Calculated properties

PbB₄O₇ (space group Pmn2₁) by HSE06+D3 => volume 8.4 Å³ per atom [experimental value: volume = 8.58 Å³/atom (293 K, diffraction)]